Within DFT (PBEsol), orthorhombic Ga6As5Sb (space group Pmm2) is found to have a volume of 24 Å³/atom.
Within r2SCAN+rVV10, monoclinic LaSmSiO5 (space group P2_1/c) is found to have a volume of 14 Å³/atom.
Within r2SCAN meta-GGA, monoclinic TlSr2RuO6 (space group C2/m) is found to have a volume of 14 Å³/atom.
Within LDA+U, WO2 (space group Fm-3m) is found to have a volume of 9 Å³/atom. When WO2 (P21/c) is measured, the volume is 11.09 Å³/atom (diffraction).
orthorhombic Y11Mg9Ni4 (space group Cmmm) was studied in r2SCAN meta-GGA, where its volume equals 24 Å³/atom.
tetragonal LaRuSn (space group P4/nmm) was studied in HSE12s, where its volume equals 25 Å³/atom.
Within r2SCAN meta-GGA, tetragonal TiNi6Sn (space group P4/mmm) is found to have a volume of 12 Å³/atom.
cubic SrPtPb (space group P2_13) (-1.5% (001) biaxial strain) was studied in PET-OMAD-S (machine-learned potential), where its volume equals 29 Å³/atom.